| Formula | Symmetry | System | experimental value | Functional | Remark | Result |
|---|---|---|---|---|---|---|
| weberite-type La3NbO7 | Pnma | Y on the La site (6-fold site), 1 in every 12 substituted | undoped La3NbO7 (phase not stated): band gap 3.9 eV (powder) | RS-DDH | - | calculated largest gap near EF 4.872 eV; calculated HOMO-LUMO energy gap ΔEHL 4.872 eV |
| Ga8PAs6Sb | Pm | - | - | DSH | - | calculated largest gap near EF 1.069 eV; calculated HOMO-LUMO energy gap ΔEHL 1.069 eV |
| GaP | P4_2/mnm | As on the P site, 1 in every 16 substituted | undoped GaP (phase not stated): band gap 2.24 eV (indirect, approximate) | HSE06 | - | calculated largest gap near EF 1.811 eV; calculated HOMO-LUMO energy gap ΔEHL 1.811 eV |
| Ga2Al5P5As2 | Cm | neutral Al vacancy (site 5 of 5), cell size N_atoms = 28 | - | LDA | - | calculated largest gap near EF 1.057 eV; calculated HOMO-LUMO energy gap ΔEHL 0.000 eV |
| ordered inverse spinel Mg2TiO4 | - | Sb on the Mg site (4-fold site), 1 in every 8 substituted | - | r2SCAN+SOC | - | calculated largest gap near EF 1.459 eV; calculated HOMO-LUMO energy gap ΔEHL 0.503 eV |
| Ba5Ta4O15 | P-3m1 | - | optical gap 3.97 eV (hexagonal layered perovskite, powder, 298 K, UV-vis diffuse reflectance) | LDA | - | calculated largest gap near EF 3.085 eV; calculated HOMO-LUMO energy gap ΔEHL 3.085 eV |
| hexagonal LiO | P63/mmc | Mg substituting for Li (site 2 of 2), 1 in 16 | undoped LiO (P63/mmc): optical gap 3.0 eV (powder, 295 K, UV/Vis diffuse reflectance) | r2SCAN | doubtful | calculated largest gap near EF 1.426 eV |
| Pb3SnS4 | P-1 | neutral S vacancy (next to 4 Pb and 2 Sn), cell size N_atoms = 32 | - | optB88-vdW | - | calculated largest gap near EF 0.300 eV; calculated HOMO-LUMO energy gap ΔEHL 0.300 eV |
| SnO2 | - | 2D sheet | - | HSE06 | - | calculated largest gap near EF 4.432 eV; calculated HOMO-LUMO energy gap ΔEHL 4.432 eV |
| BeCu2SiTe4 | I-42m | Pd substituting for Cu, 1 in 8 | - | HSE06 | - | calculated largest gap near EF 0.487 eV; calculated HOMO-LUMO energy gap ΔEHL 0.000 eV |
| Ga5AlN6 | Pmm2 | neutral interstitial F atom, cell size N_atoms = 48 | - | HSE06 | - | calculated largest gap near EF 3.235 eV; calculated HOMO-LUMO energy gap ΔEHL 0.000 eV |
| MgZn2Te3 | I-4m2 | neutral Mg-on-Zn antisite, 30-atom cell | - | GW (G0W0@r2SCAN) | - | calculated largest gap near EF 2.835 eV; calculated HOMO-LUMO energy gap ΔEHL 2.835 eV |
| TlSnCl3 | R3c | Bi on the Sn site, 1 in every 6 substituted | - | optPBE-vdW | doubtful: the moment doesn't fit the electron count, so bands are partly filled on this k-mesh | calculated largest gap near EF 1.472 eV; calculated HOMO-LUMO energy gap ΔEHL 0.000 eV |
| BaSi4O9 | P-6c2 | Co substituting for Si (6-fold site), 1 in 8 | - | PBEsol | - | calculated largest gap near EF 2.089 eV; calculated HOMO-LUMO energy gap ΔEHL 0.000 eV |
| CaCO3-IIIb | - | neutral C vacancy (site 2 of 2), cell size N_atoms = 40 | - | LDA | - | calculated largest gap near EF 2.944 eV; calculated HOMO-LUMO energy gap ΔEHL 2.944 eV |
| CdZn2STe2 | C222 | neutral Te vacancy, 24-atom cell | - | HSE06 | - | calculated largest gap near EF 0.944 eV; calculated HOMO-LUMO energy gap ΔEHL 0.944 eV |
| ordered Zr0.5Ti0.5I2 | - | Ta on the Zr site in a sheet, 1 in every 6 substituted | - | HISS | doubtful | calculated largest gap near EF 1.138 eV; calculated HOMO-LUMO energy gap ΔEHL 1.138 eV |
| rhombohedral BaBiO3 | - | - | - | HSE12s | - | calculated largest gap near EF 0.994 eV; calculated HOMO-LUMO energy gap ΔEHL 0.994 eV |
| La2MoO6 | P21/c | - | La2MoO6 (I-42m): band gap 3.65 eV (powder, absorption edge from reflection spectrum) | PBEsol0 | - | calculated largest gap near EF 4.617 eV; calculated HOMO-LUMO energy gap ΔEHL 4.617 eV |
| Pb4SnTe5 | Immm | - | Pb0.8Sn0.2Te (alloy, Fm-3m): band gap 0.21 eV (300 K, p-type, near-surface region, from extrapolation of capacitance curve, electrolyte capacitance-voltage) | HSE06 | - | calculated largest gap near EF 0.898 eV; calculated HOMO-LUMO energy gap ΔEHL 0.898 eV |
| Li2TeCl6 | P-31m | neutral Li vacancy, cell size N_atoms = 27 | - | HSE06+D3(BJ) | - | calculated largest gap near EF 3.382 eV; calculated HOMO-LUMO energy gap ΔEHL 0.000 eV |
| Li2NiO3 | C2/m | Cu on the Ni site, 1 in every 8 substituted | - | r2SCAN | doubtful | calculated largest gap near EF 0.372 eV |
| Ga7P6As | R3 | N substituting for P (site 1 of 2), 1 in 12 | - | LDA | - | calculated largest gap near EF 0.800 eV; calculated HOMO-LUMO energy gap ΔEHL 0.800 eV |
| CoSb2O3Br2 | - | Cl on the O site (site 2 of 2) in a sheet, 1 in every 12 substituted | - | BEEF-vdW | not the ground state | calculated largest gap near EF 0.617 eV; calculated HOMO-LUMO energy gap ΔEHL 0.000 eV |
| LaTa3O9 | Pnma | neutral O vacancy (site 4 of 6), 52-atom cell | undoped LaTa3O9 (perovskite): band gap 3.87 eV | HSE06 | - | calculated largest gap near EF 3.141 eV; calculated HOMO-LUMO energy gap ΔEHL 0.842 eV |
| Cs3RbK2Bi2 | P3m1 | neutral K vacancy (3-fold site), cell size N_atoms = 32 | - | r2SCAN+rVV10 | - | calculated largest gap near EF 0.364 eV; calculated HOMO-LUMO energy gap ΔEHL 0.000 eV |
| Mg2AgAlTe4 | I-42m | Sb substituting for Te, 1 in 20 | - | revM06 | doubtful | calculated largest gap near EF 2.523 eV |
| Ga4Al3P3As4 | Cm | - | - | r2SCAN50 | - | calculated largest gap near EF 4.113 eV; calculated HOMO-LUMO energy gap ΔEHL 4.113 eV |
| Na2MgAlF7 weberite | - | neutral F vacancy (next to 1 Al), cell size N_atoms = 44 | - | evGW@r2SCAN | - | calculated largest gap near EF 7.013 eV; calculated HOMO-LUMO energy gap ΔEHL 4.624 eV |
| Ca4NiO6 | R-3c | - | - | DD-RSH-CAM | - | calculated largest gap near EF 4.474 eV; calculated HOMO-LUMO energy gap ΔEHL 4.474 eV |
| C40 CrSi2 | P6_222 | - | band gap 0.3 eV (approximate value) | HISS | - | calculated largest gap near EF 1.835 eV; calculated HOMO-LUMO energy gap ΔEHL 1.835 eV |
| Sb2SSeTe | - | 2D sheet | - | SCAN+rVV10 | - | calculated largest gap near EF 0.655 eV; calculated HOMO-LUMO energy gap ΔEHL 0.655 eV |